rock-salt ZrC (Fm-3m): calculated and measured properties

### Formation energy
| source | value | notes |
|---|---|---|
| expt. | -47.7 kcal/mol, or -1.03 eV/atom | formation enthalpy, cubic |
| expt. | -207.1 kJ/mol, or -1.073 eV/atom | formation enthalpy, 298 K |
| expt. | -44.1 kcal/mol, or -0.956 eV/atom | formation enthalpy, 298 K |
| PET-MAD (a learned potential that was trained on r2SCAN), at its own relaxed structure and not DFT's | -1.005 eV/atom | calculated |
| vdW-DF-cx | -0.991 eV/atom | calculated |
| MACE-MPA-0 (a learned potential that was trained on PBE), at its own relaxed structure and not DFT's | -0.808 eV/atom | calculated |
| DFT-PBEsol | -0.936 eV/atom | calculated |
| DFT-PBE | -0.929 eV/atom | calculated |
| revTPSS | -0.992 eV/atom | calculated |
| DFT-HSE06 | -0.98 eV/atom | calculated |
| MACE-MPA-0 (machine-learned potential) | -0.881 eV/atom | calculated |
| PBE0 | -0.982 eV/atom | calculated |
| DFT (LDA) | -0.937 eV/atom | calculated |
| DFT-r2SCAN | -1.003 eV/atom | calculated |
| optB88-vdW | -0.973 eV/atom | calculated |
| BEEF-vdW | -0.853 eV/atom | calculated |
| SCAN | -0.989 eV/atom | calculated |

### Entropy at 300 K
| source | value | notes |
|---|---|---|
| expt. | 7.96 cal/(mol K) | standard entropy, single crystal, 298.15 K |
| expt. | 33.3 J/(mol K) | standard entropy, cubic, 298 K |
| expt. | 33.3 J/(mol K) | standard entropy, 298 K |
| DFT-PBE | 34.28 J/(K mol ZrC) | calculated |
| DFT-PBEsol | 32.68 J/(K mol ZrC) | calculated |
| DFT-r2SCAN | 33.48 J/(K mol ZrC) | calculated |
| PET-OMAD-S (machine-learned potential) | 34.48 J/(K mol ZrC) | calculated |

### Density
| source | value | notes |
|---|---|---|
| expt. | 6.56 g/cm³ | fcc |
| expt. | 6.7 g/cm³ | ceramic, bulk density |
| expt. | 6.5 g/cm³ | - |
| expt. | 6.66 g/cm³ | face-centred cubic, theoretical (full) density |
| r2SCAN+rVV10 | 6.59 g/cm³ | calculated |
| DFT-PBEsol | 6.737 g/cm³ | calculated |
| DFT-r2SCAN | 6.557 g/cm³ | calculated |
| DFT (LDA) | 6.86 g/cm³ | calculated |
| DFT-PBE | 6.564 g/cm³ | calculated |